{"formula": "B1 C2 Na1 O6", "sg": "C2", "xc": "HSE06 hybrid DFT", "remark": "relaxed again to a b axis 12% longer than its try's", "bulk modulus calculated with the HSE06 hybrid functional [GPa]": 44, "modulus of rigidity from HSE06 [GPa]": 11, "modulus of elasticity (HSE06) [GPa]": 32}
{"formula": "cubic GeTe", "sg": "Fm-3m", "xc": "HSE06 hybrid DFT", "bulk modulus calculated with the HSE06 hybrid functional [GPa]": 55.3, "modulus of rigidity from HSE06 [GPa]": 48, "modulus of elasticity (HSE06) [GPa]": 111, "experimental value": "GeTe (R3m): bulk modulus 36.7 GPa (resonant ultrasound spectroscopy at room temperature), shear modulus 20 GPa (resonant ultrasound spectroscopy at room temperature), Young's modulus 50.9 GPa (resonant ultrasound spectroscopy at room temperature)"}